{"formula": "tetragonal Al2O6W", "sg": "P4_2/mnm, #136", "xc": "r²SCAN+U", "bulk modulus [GPa]": 242}
{"formula": "tetragonal La3N3Ni2Si2", "sg": "I4/mmm, #139", "xc": "r2SCAN meta-GGA", "elastic constant (C11) [GPa]": 216, "elastic constant (C12) [GPa]": 96.9, "elastic constant (C13) [GPa]": 99.3, "elastic constant (C33) [GPa]": 292, "elastic constant (C44) [GPa]": 75.1, "elastic constant (C66) [GPa]": 71.6}
{"formula": "TaSe3 (10-1)/cubic CdSe (110) interface, coincidence cell 2", "xc": "r²SCAN+rVV10", "shortest distance across [Å]": 3.30, "interface dipole [eV]": -0.105}
{"formula": "orthorhombic Co2HfYZn", "sg": "Imm2, #44", "xc": "r2SCAN meta-GGA", "plasma frequency [eV]": 3.16, "rms Fermi velocity [×10⁵ m/s]": 3.44, "resistivity times mean free path [×10⁻¹⁶ Ω m²]": 18.4, "lowest plasma frequency [eV]": 2.39, "highest plasma frequency [eV]": 4.16, "resistivity times mean free path along best axis [×10⁻¹⁶ Ω m²]": 11.8}
{"formula": "tetragonal FeV5W2", "sg": "I4/mmm, #139", "xc": "r2SCAN meta-GGA", "resistivity times mean free path along worst axis [×10⁻¹⁶ Ω m²]": 19.7}
{"formula": "hexagonal Be2Rh3Tb", "sg": "P6/mmm, #191", "xc": "r2SCAN meta-GGA", "bulk modulus [GPa]": 166}
{"formula": "monoclinic SSe2Ta2", "sg": "P2_1/m, #11", "xc": "r2SCAN meta-GGA", "plasma frequency [eV]": 2.01, "rms Fermi velocity [×10⁵ m/s]": 3.02, "resistivity times mean free path [×10⁻¹⁶ Ω m²]": 40.4, "lowest plasma frequency [eV]": 1.16, "highest plasma frequency [eV]": 2.73, "resistivity times mean free path along best axis [×10⁻¹⁶ Ω m²]": 24.5}
{"formula": "Tl2Hg3Te4", "sg": "C2/c", "case": "on the r2SCAN+rVV10 structure", "experimental value": "optical gap = 0.9 eV (at an unstated temperature)", "xc": "LAK", "calculated band gap [eV]": 1.08}
{"formula": "cubic Li2MgSi", "sg": "P-43m, #215", "case": "Si-site P", "xc": "r²SCAN with HSE06 band edges", "transition level above valence band (+1/0) [eV]": 0.48, "transition level below conduction band (+1/0) [eV]": 0.02}
{"formula": "orthorhombic Ga2Sb2Ti5", "sg": "Cmce, #64", "xc": "r2SCAN meta-GGA", "states at the Fermi level [per eV per atom]": 0.67}
{"formula": "A-lanthana", "experimental value": "formation enthalpy = -1794.1 kJ/mol (298 K)", "xc": "DFT-LDA", "formation energy [eV per atom]": -3.72}
{"formula": "rhombohedral EuKS2", "sg": "R-3m, #166", "xc": "r²SCAN+rVV10", "bulk modulus [GPa]": 42}
{"formula": "monoclinic ordered Ga0.3Al0.7", "sg": "C2/m, #12", "xc": "r2SCAN meta-GGA", "mean Bader charge (Ga) [e]": -0.77, "mean Bader charge (Al) [e]": 0.33}
{"formula": "cubic Cu4NiZr", "sg": "F-43m, #216", "xc": "r2SCAN meta-GGA", "mean Bader charge (Zr) [e]": 1.64, "mean Bader charge (Ni) [e]": -0.34, "mean Bader charge (Cu) [e]": -0.32}
{"formula": "ErSi on Si(110), with segregated Cl", "xc": "r²SCAN with HSE06 band edges", "remark": "this method failed its lab check; 4f levels left out", "electron barrier [eV]": 0.47, "hole barrier [eV]": 0.65}
{"formula": "trigonal Bi2CNZr4", "sg": "P-3m1, #164", "xc": "r2SCAN meta-GGA", "wavelength (dip in reflectance) [nm]": 470, "reflectance (dip in reflectance) [%]": 44}
{"formula": "orthorhombic BeTe2Zn", "sg": "Pmc2_1, #26", "xc": "DFT (PBEsol)", "formation energy [eV per atom]": -0.36}
{"formula": "monoclinic Au2CuF8", "sg": "P2_1/c, #14", "case": "temp. 300 K", "xc": "r2SCAN meta-GGA", "median speed (heat carriers along the best direction) [km/s]": 1.3, "median lifetime (heat carriers along the best direction) [ps]": 7.4}
{"formula": "spinel disodium tungstate", "experimental value": "highest zone-centre phonon = 925 cm⁻¹ (cubic spinel, powder, 300 K, Raman spectroscopy)", "xc": "DFT (PBEsol)", "remark": "without LO-TO splitting", "highest zone-center phonon frequency [cm⁻¹]": 924}
{"formula": "tetragonal BaGaSc", "sg": "P4/nmm, #129", "xc": "r2SCAN meta-GGA", "elastic constant (C11) [GPa]": 72.8, "elastic constant (C12) [GPa]": 8.7, "elastic constant (C13) [GPa]": 24.6, "elastic constant (C33) [GPa]": 54.3, "elastic constant (C44) [GPa]": 13.7, "elastic constant (C66) [GPa]": 31.3}
{"formula": "CsPuH2Br8", "sg": "P-1", "xc": "HSE06 hybrid DFT", "calculated band gap [eV]": 1.51}
{"formula": "Na0.5Ag0.5SbO3/NaSbO3 heterostructure on CaTiO3(001)", "xc": "a dielectric-dependent hybrid + spin-orbit coupling", "remark": "this method failed a lab check: barrier for electrons", "electron barrier from the first layer into the second [eV]": 0.636}
{"formula": "tetragonal Ga4In3", "sg": "I4/mmm, #139", "xc": "r2SCAN meta-GGA", "interband ε2 (3 eV)": 4.3, "interband ε2 (5 eV)": 0.91}
{"formula": "huntite-type yttrium gallium borate", "sg": "R32, #155", "xc": "r2SCAN meta-GGA", "largest shear thickness coupling k2 [%]": 11.9, "largest clamped film e31f [C/m²]": 1.59, "largest harvesting figure [GPa]": 25.5}